(1 2 0)-oriented Mg₂GeSiN₄ surface (space group No. 31) by r²SCAN => surface energy γ 1.74 J/m2
LaFe₆Pt₂TlSb₂₄ (space group No. 148) by r²SCAN => E_f -0.17 eV per atom
Sc₂MgZn₈ (space group No. 71) by r²SCAN => V/N 16.6 A^3/atom
YHfF₇ (space group No. 4) by r²SCAN => number of 4d electrons per yttrium atom in filled states 0.9, Y 4d-band center vs. VBM (occupied states) -2.41 eV, number of 5d electrons per hafnium atom in filled states 1.4, Hf 5d-band center vs. VBM (occupied states) -2.81 eV, number of 2p electrons per fluorine atom in filled states 5.6, F 2p-band center vs. VBM (occupied states) -1.68 eV
GdFe₂Si₂ (space group No. 139), on the lattice of LaFe2Si2 by SevenNet-l3i5 (machine-learned potential) => frequency of the lowest Γ-point optical mode (negative values denote imaginary frequencies) 90.99 cm-1
Ca₂Ga (space group No. 62) by r²SCAN => unscreened intraband plasma energy 1.90 eV, lowest of the three principal unscreened plasma energies 1.51 eV, lowest plasmon frequency 11.05 eV, localised surface plasmon Q factor (−ε_1/ε_2) for 633 nm light 0.22, α_s (opaque sample) 45 %, T_lum (film thickness 10 nm) 29 %
Rh₆PtCu (space group No. 12) by MACE-MPA-0 (machine-learned potential) (remark: without LO-TO splitting) => ω_max(Γ) 205 cm-1
Ba₅SrO₆ (space group No. 12), hydrogen interstitial by DD-RSH-CAM => E(-1/+1) - E_VBM 3.83 eV, E_CBM - E(-1/+1) 0.95 eV
Ca4PdO6 (space group R-3c) by r²SCAN => E_f -2.54 eV per atom
K₂CN₂ (space group No. 12) by r²SCAN+rVV10 => V/N 17.5 A^3/atom
ordered In₀.₃Al₀.₇Sb (space group No. 8) by r²SCAN+rVV10 => mass per unit volume 4.74 g cm⁻³, energy relative to the most stable decomposition products 8 meV per atom, cohesive energy (E_coh) 3.32 eV per atom
HoTl₃ (space group No. 221) by r²SCAN => principal EFG component V_zz at the Ho site 0.00 ×10²¹ V/m², principal EFG component V_zz at the Tl site 29.0 ×10²¹ V/m², EFG asymmetry parameter η at the Tl site 0.00
C₂₀H₂₄CuN₂O₄ (space group No. 2) by r²SCAN+rVV10 => conduction-band effective mass 21.00 m0
Y₄SiAsSe₂ (space group No. 10) by r²SCAN => normalized first moment of the occupied As 4p projected density of states about E_F -3.12 eV, number of 4p electrons per selenium atom in filled states 4.7, normalized first moment of the occupied Se 4p projected density of states about E_F -4.61 eV
Ag₂Pt(NH₃)₄(C₂O₄)₂ (space group No. 14) by r²SCAN+rVV10 => V/N 9.8 A^3/atom [experimental value: volume 10.39 Å³/atom (120 K, diffraction)]
Ti₂N₂O (space group No. 139) by r²SCAN (remark: doubtful: two programs disagree under PBEsol) => directionally averaged linear coefficient of thermal expansion (CTE) at 300 K 1.573 10⁻⁶/K
Hf3Ni7P4 (space group C2/m) by r²SCAN => L* (CIELAB colour) 75, color coordinate a* 0.00, color parameter b* 3, C*_ab 3
FeRh₂Se₄ (space group No. 12) by HSE => largest principal hole effective mass 1.2 m0, hole DOS effective mass 1.6 m0, VB effective density of states at 300 K 5.3e+19 per cm³
rhombohedral MoS₂(0001)/α-BiNbO₄(010) heterostructure by r²SCAN+rVV10 with HSE06 band edges => valence band offset ΔE_v (positive if lower in the substrate) 0.15 eV, conduction band offset ΔE_c (positive if lower in the substrate) -2.58 eV
La₂CoGaO₆ (space group No. 148) by r²SCAN+U => frequency ω of the strongest infrared-active mode 411 cm-1, integrated molar absorption coefficient of the strongest IR band 1871 km/mol, ΣI_IR 8803 km/mol, maximum polar LO phonon wavenumber 686 cm-1
half-Heusler YPtSb(110)/cubic Ar(110) interface by r²SCAN+rVV10 => work per unit area to separate the interface into two free surfaces 0.132 J/m2, minimum atom–atom distance between film and substrate 3.10 angstrom, interface dipole barrier 0.673 eV
La₂MgRu (space group No. 63) by r²SCAN+rVV10 => computed monolayer energy gap 0.00 eV
CaZrPb₂O₆ (space group No. 99), on the lattice of CaTiPb2O6 by GW (G0W0 from PBE) => computed band gap E_g 1.89 eV
Cs2NaCrH6 (space group P-3m1) by r²SCAN => asymptotic Curie temperature -3.9 K
LiSeAsS (space group No. 8), -1% biaxial strain in the (100) plane by HSE => lowest photon energy hν with α ≥ 10 μm⁻¹ 0.939 eV, 589 nm reflectivity 43.70 %, refractive index at a wavelength of 589 nm 3.394, k (589 nm) 2.192, refractive index at a wavelength of 193 nm 2.425, k (193 nm) 1.448
Ta8Ru3Zn (space group P4/mmm) by MACE-MPA-0 (machine-learned potential) => elastic stiffness coefficient c44 87.92 GPa, polycrystalline Poisson's ratio ν (Hill average) 0.380
P-3m1 PdTe2(0001) on Cmc21 Y3GaO6(110) by r²SCAN+rVV10 (remark: this method failed a lab check: work of separation) => work per unit area to separate the interface into two free surfaces 0.449 J/m2
Ti2NbP (space group Pnma) by r²SCAN => reflectance (λ = 450 nm) 56 %, reflectance (λ = 550 nm) 55 %, reflectance (λ = 633 nm) 56 %, reflectance (λ = 650 nm) 57 %
ZrNi2Cu (space group I4/mmm), on the lattice of ZrPd2Cu by MS0 => net magnetization 0.00 μ_B/atom
Sc3NbRh4 (space group P4/mmm) by r²SCAN => absorption cross section per unit volume of a small sphere in water from 400 to 700 nm 18 μm²/μm³, absorption cross section per unit volume of a small sphere in water from 700 to 1350 nm 5.0 μm²/μm³
orthorhombic TiSi(001)/cubic ZnS(110) interface by r²SCAN+rVV10 (remark: this method failed a lab check: work of separation) => work per unit area to separate the interface into two free surfaces 1.02 J/m2
Ta3WSe8, neutral Ta vacancy (site 1 of 3) in a sheet, 36-atom cell, from the pure elements by r²SCAN+SOC (remark: doubtful: it includes the strain energy of another functional's geometry) => E_f 5.06 eV